Computed values

Calculations on rhombohedral ordered Cs₁.₅Li₁.₅Bi in R3̄m with SCAN+rVV10 yield a V/N of 40 Å³ per atom.

With DFT-r2SCAN, we obtain for Zr4Ga3Si5 in Cm a minimum optical phonon frequency ω_min at the Γ point (imaginary modes negative) of 112.4 cm-1.

With SG4, we obtain for tetragonal Ag1 Cu3(100) surface in P4/nmm (t_film = 5.5 Å) a calculated band gap of 0.0 eV.

Calculations on palmierite-type Ba₃V₂O₈ with DFT-r2SCAN yield a calculated direct band gap of 4.35 eV. As measured, it has a band gap of 3.8 eV (powder, diffuse reflectance).

Calculations on a neutral missing Sb atom (V_Sb) (site 8 of 8) in monoclinic ordered In₀.₆₂₅Al₀.₃₇₅Sb in Pm (periodic cell with 32 atoms) with DFT-r2SCAN yield a calculated E_LUMO − E_HOMO of 0.000 eV.

With BEEF-vdW, we obtain for BaZn2AgGe in I4mm a density of states N(E) averaged over approximately EF ± 0.2 eV of 0.404 states/eV per atom.

Calculations on HfP2S6 in R3 with r2SCAN+rVV10 and r2SCAN yield a strongest IR peak position of 568 cm-1, an intensity of the strongest IR band of 1517 km/mol, a total infrared intensity of 3940 km/mol and a highest LO frequency of the IR-active modes of 606 cm-1.

Calculations on trigonal Rb₂PtC₂ (101̄0) on pyrochlore La₂Zr₂O₇ (110) with r2SCAN+rVV10 yield a work of separation of 0.644 J/m^2, a minimum atom–atom distance between film and substrate of 2.72 Å and an interface dipole potential of -1.23 eV.

Calculations on GeVO4 in I41md with r2SCAN+U yield a ⟨q_Bader⟩(Ge) of 2.58 e, a ⟨q_Bader⟩(V) of 2.26 e and a ⟨q_Bader⟩(O) of -1.21 e.

With HSE06 with spin–orbit coupling, we obtain for p-type transport in rhombohedral Ba2 O6 Sr1 W1 in R3̄ a S (300 K, doping 1e+18 cm⁻³) of 812 μV/K, a S (300 K, doping 1e+19 cm⁻³) of 614 μV/K, a S (300 K, doping 1e+20 cm⁻³) of 415 μV/K and a S (300 K, doping 1e+21 cm⁻³) of 214 μV/K.

Calculations on rhombohedral Cu1 Ru2 Y4 in R3̄m with DFT-r2SCAN yield a (ρλ)_max (worst transport axis) of 25.8 ×10⁻¹⁶ Ω m².

Calculations on trigonal Au4 Cd3 Nb2 in P3̄m1 (lattice fixed to that of Zr₂Au₄Cd₃) with DFT-HSE06 yield a density of states N(E) averaged over approximately EF ± 0.2 eV of 0.425 states/eV per atom.

Calculations on rhombohedral Li1 Pa3 Rb3 S8 in R3̄m with r2SCAN+rVV10 shifted to the HSE06 gap yield an ordinary-ray index of refraction at a wavelength of 589 nm of 1.94 and a refractive index along the c axis at 589 nm of 2.03.

With r2SCAN+rVV10, we obtain for monoclinic Ag1 Cl4 Sc1 in C2/m a calculated direct band gap of 1.97 eV.

Calculations on conduction electrons in chalcopyrite ZnSiSb₂ with HSE06 with spin–orbit coupling yield a S (300 K, doping 1e+18 cm⁻³) of -511 μV/K, a S (300 K, doping 1e+19 cm⁻³) of -320 μV/K, a S (300 K, doping 1e+20 cm⁻³) of -153 μV/K and a S (300 K, doping 1e+21 cm⁻³) of -49 μV/K.

Calculations on the (101) surface of SrIn2O4 in Pnma with r2SCAN+rVV10 yield a surface formation energy of 1.6 J/m^2.

Calculations on a missing Te atom (V_Te) in orthorhombic ordered ZnTe₀.₈S₀.₂ in Imm2 (Wyckoff position 4d (0, 0.3, 0.29)) with DFT-HSE06 yield a (2+/0) thermodynamic transition level above the valence band edge of 0.64 eV, a (2+/0) thermodynamic transition level below the conduction band edge of 1.33 eV, a (0/2-) thermodynamic transition level above the valence band edge of 1.63 eV and a (0/2-) thermodynamic transition level below the conduction band edge of 0.34 eV.

Calculations on hexagonal La3 Pd1 Rh2 Sn3 in P6̄2m with DFT-r2SCAN yield a density of states at the Fermi level of 0.49 per eV per atom.

Calculations on monoclinic As2 Ba4 Te1 in Cc (light: 638, lifetime: 1, gap: HSE06, bands: semilocal) with AMSET (on r2SCAN's bands) yield an electron drift mobility in the PV cell of 16.4 cm² V⁻¹ s⁻¹ and a hole drift mobility in the PV cell of 20.7 cm² V⁻¹ s⁻¹.

With DFT-r2SCAN, we obtain for the YGa/ZnO (101̄0) interface an interface energy per unit area of -1.44 J/m^2.

Calculations on Sr2CdAsSb in Cmc21 (+1.5% biaxial strain in the (010) plane) with DFT-r2SCAN yield a strain energy of 3.546 meV atom⁻¹ and a mean in-plane normal stress in the tension-positive convention of 1.179 GPa.

Calculations on the (1-10) surface of C20H28N4NiO14 in P-1 (ending in H over H2N (out of CH4ON), 2 C (out of C4H), C2H (out of C4H), CH2O (out of CH4ON), HO and N) with r2SCAN+rVV10 yield an outward displacement of the outermost H atoms relative to the slab centre of -0.67 Å.

With DFT-r2SCAN, we obtain for tetragonal Cu2 Rb2 S4 Ti1 in P4₂/mcm (biaxially strained by +0.5% in the (001) plane) a calculated band gap of 1.9 eV. When unstrained Cu2 Rb2 S4 Ti1 (P42/mcm) is measured, the band gap is 2.19 eV (optical absorption).

Calculations on cubic Ag3 Ca1 O12 Pd4 in Im3̄ with DFT-r2SCAN yield a net magnetic moment μ of 0.0 μB/atom.